Task: estimate the r²SCAN result for cubic Cu₂O(SeO₃).
Answer: phonon contribution to the entropy (T = 50 K) 14.0 J/(mol K), phonon contribution to the entropy (T = 100 K) 45.5 J/(mol K), phonon contribution to the entropy (T = 200 K) 105.7 J/(mol K), phonon contribution to the entropy (T = 298 K) 155.4 J/(mol K), phonon contribution to the entropy (T = 600 K) 261.1 J/(mol K) and phonon contribution to the entropy (T = 1000 K) 345.8 J/(mol K)

Task: estimate the r2SCAN, harmonic, at constant volume result for Ba₈Bi₃AsSe₂ (C2).
Answer: harmonic heat capacity at 298 K by r2SCAN 344 J/(mol K)

Task: estimate the PBEsol+DMFT result for NiAu₂CuIn₂ (P3m1).
Answer: γ 4.902 mJ/(mol K²)

Task: estimate the PBEsol+DMFT result for PdCoO₂ delafossite.
Answer: γ 1.272 mJ/(mol K²)
As measured, PdCoO2 (R-3m) has a Sommerfeld coefficient of 1.28 mJ/(mol K²).